Computed values

Formula, Space group, System, Theory, Remark, Result, experiment
Na2FeF4, Cm, -, r2SCAN+rVV10, -, density 3.21 g/cm³; energy above competing phases 73 meV/atom; cohesive energy 4.23 eV/atom, -
K2O (dipotassium monoxide), P-62m, -, HSE06+D3, -, computed least direct gap 3.77 eV; density 2.86 g/cm³; energy above competing phases 21 meV/atom, "K2O (CaF2 type, Fm-3m): density = 2.32 g/cm³"
Bi3SbTe6, Pm, "isolated sheet, 2 layers", PBE+D3(BJ), doubtful, surface ionization energy 4.91 eV, -
NaGeB3, Cm, -, r2SCAN, -, net moment 0.00 μB per atom, -
RbY3S4, R-3m, -, r2SCAN, -, volume 24.0 Å³ per atom, -
PbTiSe3, P4mm, -, MACE-MPA-0 (machine-learned potential), -, energy of formation -0.75 eV per atom, -
gamma-nitrate of potash, -, -, r2SCAN, -, computed least direct gap 3.62 eV, -
O'-form phosphoric anhydride, -, -, r2SCAN, -, volume 11.7 Å³ per atom, "volume = 11.50 Å³/atom (233 K, diffraction)"
LiNiAlSi, F-43m, -, r2SCAN, -, energy of formation -0.37 eV per atom, -
CaLa3Co4O12, Im-3, "double counting: following, kelvin: 600", "PBEsol+DMFT at 600 K, paramagnetic", -, paramagnet's gap by DMFT 0.0 eV; paramagnet's largest lasting local moment along one axis by DMFT 3.3 μB; largest instantaneous local moment along one axis by DMFT 3.42 μB, -
Cs14Zr7AsF39, P3, -, PBE0, -, computed band gap 3.03 eV, -
SrAlGeH, P3m1, +2% biaxial strain in the (0001) plane, PBEsol, -, strain normal to the (0001) plane -1.512 %, -
Sc2NF3, Pn-3m, -, r2SCAN, -, net moment 0.00 μB per atom, -
Li2O (dilithium oxide), Fm-3m, +1.5% shear strain between [001] and [110], PBE, -, lowest optical phonon at the zone centre (negative if imaginary) 419.2 cm⁻¹, -
ZrGa3, I4/mmm, -, optB88-vdW, -, volume 17.9 Å³ per atom, volume = 17.21 Å³/atom (diffraction)
SrGaSiH, P3m1, on the lattice of BaGaSiH, LDA, -, computed band gap 0.37 eV, -